First-principles data

According to DFT-HSE06, the (1 0 0) facet of Sr$_2$RuO$_5$ in Pnma (top layer 2 O, then Sr (out of SrRu), O, Ru (out of SrRu) and SrO, from the bulk band edges) has a surface electron affinity of 3.5 eV.
According to HSE06 + spin-orbit coupling, electrons as charge carriers in Pb$_2$(BO$_3$)Br in P321 has a highest power factor over relaxation time (300 K) of 13 ×10¹⁰ W/(m K² s), a highest power factor over relaxation time (600 K) of 33 ×10¹⁰ W/(m K² s) and a highest power factor over relaxation time (900 K) of 45 ×10¹⁰ W/(m K² s).
At the r2SCAN+rVV10 with HSE06 band edges level, Mg at the Cu position in sulvanite-type Cu$_3$TaTe$_4$ (under the most favorable growth conditions for the defect) (remark: further charges may be stable) shows a formation energy with Fermi level in mid gap of 1.23 eV.
According to DFT-HSE06, Sr4SbAs in P4/mmm has a density of states within about 0.2 eV of the Fermi level of 0.407 states/eV per atom, a shear modulus (Hill average) of 17.77 GPa, a Young's modulus (Hill average) of 44.95 GPa, an elastic constant C11 of 54.08 GPa, an elastic constant C12 of 28.82 GPa and an elastic constant C13 of 12.65 GPa.
At the DFT (LDA) level, the (11$\bar{2}$0) facet of CsYSnCl$_6$ in P312 (3.6 Å thick film) shows a surface electron affinity of 3.6 eV.
According to DFT-r2SCAN, Ru$_4$ZnP$_2$ in Pnma has a nearest neighbours (Ru–P) of 2.29 Å and a nearest neighbours (Ru–Zn) of 2.59 Å.
At the DFT-r2SCAN level, Nb$_3$Ru$_4$Zn in P4/mmm shows a colour CIELAB (L*) of 82, a colour CIELAB (a*) of -2, a colour CIELAB (b*) of 1 and a colour CIELAB (C*) of 3.
According to r2SCAN+U, La$_4$V$_5$Si$_4$O$_{22}$ in P$\bar{1}$ has a shear modulus of 77.7 GPa, a Young's modulus of 201 GPa, a Poisson ratio of 0.29, a density of 5.08 g/cm³, a hydrostatic bulk modulus of 163 GPa and a universal anisotropy index of 0.30.
At the r2SCAN+rVV10 with HSE06 band edges level, Te at the Sb position in Ca$_2$Sb in I4/mmm (under the most favorable growth conditions for the defect) (remark: further charges may be stable) shows a formation energy with Fermi level in mid gap of 0.11 eV.
According to DFT-r2SCAN, the (1 1 1) facet of AgBiFe$_2$O$_6$(O$_2$) in P1 (top layer O, then a half layer of O and FeO, from the bulk band edges) has a surface ionization energy of 5.8 eV.
At the DFT-r2SCAN level, TiNb$_4$Al in P2$_1$/m shows an interband ε2 (0.5 eV) of 119, an interband ε2 (0.75 eV) of 77, an interband ε2 (1 eV) of 56, an interband ε2 (1.25 eV) of 43, an interband ε2 (1.5 eV) of 35 and an interband ε2 (2 eV) of 23.
According to rMS-RPBEl, Sn2Ge3Se2Te3 in R3m has a calculated smallest direct gap of 0.465 eV.
According to r2SCAN+U, CaVF4 in I41md (at 300 K) has a frequency below which heat is carried (50%) of 74 cm-1 and a frequency below which heat is carried (90%) of 209 cm-1.
According to optB88-vdW, ilmenite-type MnGeO$_3$ has a largest spin moment on one atom of 4.378 μB. When it is measured, the ordered moment is 4.6 μB (for Mn, 4.2 K, time-of-flight neutron powder diffraction).
According to DFT-r2SCAN, ZrNbNi$_{12}$Sb$_2$ in I4/mmm has a bulk modulus of 194 GPa.
According to DFT-r2SCAN, ErNi4As2 in P42/mnm has a plasma energy of 2.9 eV, a root mean square Fermi speed of 0.27 ×10⁶ m/s, a coupling weighted logarithmic mean phonon energy of 17 meV, a coupling weighted root mean square phonon energy of 20 meV, a lambda times mean square phonon energy of 94 meV² and a phonon energy below which half of lambda lies of 18 meV.
According to DFT-r2SCAN, BaAg in Cmcm has an elastic constant (C44) of 14.5 GPa, an elastic constant (C55) of 12.4 GPa and an elastic constant (C66) of 12.1 GPa.
At the AMSET without the carriers' screening of phonons (r2SCAN's bands fitted to HSE06's, with spin-orbit coupling) level, SrZrN$_2$ in R$\bar{3}$m shows a share of polar phonons in the pure crystal's scattering of holes at 600 K of 98 %, a ratio of the best axis's peak power factor with holes at 600 K by AMSET to the worst axis's at that doping of 1.2, a peak power factor with holes at 600 K by AMSET along the best axis of 8.7 μW/(cm K²), a conductivity with 10¹⁹ holes per cm³ at 600 K by AMSET of 28 S/cm and a mobility with 10¹⁹ holes per cm³ at 600 K by AMSET of 18 cm²/(V s).
According to DFT-r2SCAN, Sc$_3$Ru$_2$Cu in Cmmm has a permittivity at 633 nm (ε1) of 1.3 and a permittivity at 633 nm (ε2) of 15.
At the r2SCAN+rVV10 level, C$_7$H$_6$N$_4$Zn in C2/c shows an electrons per atom (filled shells, Zn 3d) of 9.9, a band centre from the valence band top (filled shells, Zn 3d) of -5.12 eV, an electrons per atom (filled shells, C 2p) of 2.8, a band centre from the valence band top (filled shells, C 2p) of -4.63 eV, an electrons per atom (filled shells, N 2p) of 3.5 and a band centre from the valence band top (filled shells, N 2p) of -4.28 eV.
According to r2SCAN+rVV10, Ba$_3$As$_2$O in Pbam (remark: without LO-TO splitting) has a highest zone-center phonon frequency of 298 cm⁻¹.
At the r2SCAN+U level, Tl$_3$TiF$_6$ in Immm shows an other spins edge below the valence band top of 2.88 eV and an other spins edge above the conduction band bottom of 0.02 eV.
According to HSE06 + spin-orbit coupling, electrons as charge carriers in C$_{16}$H$_{14}$CdN$_6$S$_4$ in P$\bar{1}$ (remark: The electrons are so heavy that they may hop rather than move in bands, which the calculation assumes) has a Seebeck coefficient at 900 K (doping 1e+18 per cm³) of -722 μV/K, a Seebeck coefficient at 900 K (doping 1e+19 per cm³) of -523 μV/K, a Seebeck coefficient at 900 K (doping 1e+20 per cm³) of -323 μV/K and a Seebeck coefficient at 900 K (doping 1e+21 per cm³) of -108 μV/K.
According to DFT-r2SCAN, ScPt$_2$Be$_3$ in P6/mmm has a largest atomic moment of 0.13 μB, a magnetisation of 0.06 T, a size of the spin polarisation at Fermi level of 25 % and a lead of parallel spins over the best other order of 15 meV per magnetic atom.